Computed values

Task: estimate the LDA result for CaMg2Sb2 (P-3m1) (-1.5% biaxial strain in the (0001) plane).
Answer: average volume per atom 27 Å3/atom
Measurements on unstrained CaMg2Sb2 (P-3m1) find a volume of 28.51 Å³/atom (diffraction).

Task: estimate the PBE result for SmPd2O4 (I41/a).
Answer: average volume per atom 13 Å3/atom

Q: What does r2SCAN+D4 give for zinc-blende CdTe (P = 2 GPa)?
A: The average volume per atom is 33 Å3/atom.
Measurements on CdTe (F-43m) at ambient pressure find a volume of 34.01 Å³/atom (diffraction).

Q: What does r2SCAN+U+rVV10 give for KNiPO4·3H2O (P3)?
A: The average volume per atom is 9 Å3/atom.

Q: What does r2SCAN+U give for KPb2FeO6 (Pm)?
A: The average volume per atom is 18 Å3/atom.

Q: What does PBEsol give for marcasite-type RuAs2 (Pnnm) (under biaxial strain of -0.75% in the (100) plane)?
A: The average volume per atom is 16 Å3/atom.
In experiments on unstrained RuAs2 (Pnnm), the volume is 16.61 Å³/atom (diffraction).

Q: What does rSCAN give for Tl (P63/mmc)?
A: The average volume per atom is 30 Å3/atom.
When it is measured, the volume is 28.57 Å³/atom (297 K, diffraction).

Q: What does r2SCAN give for MgHfF6 (R-3)?
A: The average volume per atom is 15 Å3/atom.

Task: estimate the RPBE result for wurtzite BeO (P63mc).
Answer: average volume per atom 7 Å3/atom
Experiment gives it a volume of 6.90 Å³/atom (diffraction).

Q: What does RPBE give for TaB (Cmcm)?
A: The average volume per atom is 12 Å3/atom.
Experiment gives it a volume of 11.21 Å³/atom (diffraction).

Task: estimate the MACE-MPA-0 (machine-learned potential) result for BiMn2VO7 (Cm) (under biaxial strain of -1% in the (001) plane).
Answer: average volume per atom 13 Å3/atom

Task: estimate the r2SCAN+U result for LiVF3 (P6322).
Answer: average volume per atom 10 Å3/atom

Task: estimate the PBEsol result for NaMo2S4 (R-3m).
Answer: average volume per atom 17 Å3/atom

Task: estimate the r2SCAN+U result for Ac2CoInO6 (R-3).
Answer: average volume per atom 13 Å3/atom

Q: What does r2SCAN give for SmCo2B2 (I4/mmm)?
A: The average volume per atom is 12 Å3/atom.

Task: estimate the rev-vdW-DF2 result for Sb2TeSe2 (P3m1).
Answer: average volume per atom 30 Å3/atom
As measured, Sb2TeSe2 (R3m) has a volume of 28.79 Å³/atom (diffraction).